First-principles data

r2SCAN meta-GGA gives rhombohedral potassium cadmium phosphide K4CdP2 (#166) a density of 2.17 g/cm³, an energy above competing phases of -67 meV/atom and a cohesive energy of 2.08 eV/atom.

PET-OMat-S (machine-learned potential) predicts that In2Ga5P5As2 (R3m) has a shear modulus (Hill average) of 37.65 GPa, a Young's modulus (Hill average) of 94.50 GPa, an elastic constant C11 of 119.8 GPa, an elastic constant C12 of 37.79 GPa, an elastic constant C13 of 32.40 GPa and an elastic constant C33 of 133.8 GPa.

PET-OMAD-S (machine-learned potential) predicts that spinel HgAl2S4 has a volume of 19.3 Å³ per atom. In experiments on HgAl2S4 (I-4), the volume is 22.07 Å³/atom (diffraction).

r²SCAN+rVV10 predicts that chalcopyrite CdGeAs2 (#122) has a density of 5.58 g/cm³, an energy above competing phases of -15 meV/atom and a cohesive energy of 3.01 eV/atom. Measurements on it find a density of 5.6 g/cm³ (chalcopyrite, pycnometric).

r2SCAN meta-GGA gives monoclinic barium tin sulfide BaSnS2 (#14) a magnetic moment of 0.00 μB per atom.

r²SCAN+rVV10 gives Pb(OH)Cl (P63mc) a formation energy of -1.28 eV per atom. In the lab, Pb(OH)Cl (laurionite, Pnma) shows a formation enthalpy of -110.1 kcal/mol.

r²SCAN+U fit to orders gives tetragonal Ni2(PO4)F (#141) (transition: Néel) a mean-field Néel temperature by the fit to orders of 51 K, a Curie-Weiss temperature by the fit to orders of -27 K, a magnon bandwidth by the fit to orders of 19 meV and a magnon speed by the fit to orders of 4.8 km/s.

r²SCAN, harmonic gives trigonal lithium yttrium zinc nitride LiYZnN2 (#156) (element: Zn) a lowest optical phonon at Γ (negative if imaginary) by r2SCAN of 144 cm⁻¹, a highest phonon at Γ without the LO shift by r2SCAN of 594 cm⁻¹, a lowest phonon among the waves that double the cell (negative if imaginary) by r2SCAN of 103 cm⁻¹, a most imaginary phonon (negative, or 0 if there is none) by r2SCAN of 0 cm⁻¹, a top of the phonon spectrum by r2SCAN of 667 cm⁻¹ and a mean phonon frequency by r2SCAN of 343 cm⁻¹.

r2SCAN meta-GGA gives orthorhombic intermetallic Ca5Pt3Au2 (#63) a formation energy of -0.93 eV per atom.

optB88-vdW gives fluorine substituting for oxygen (F_O) in cubic SrTiO3 (1 out of 24) (remark: doubtful: it includes the strain energy of another functional's geometry) a substitution energy of -0.40 eV.

r²SCAN0 gives tetragonal cesium aluminum fluoride CsAlF4 (#123) a magnetic moment of 0.00 μB per atom.

GLLB-SC gives CaF2 (Fm-3m) (at 5 GPa) an electron effective mass of 0.62 electron masses.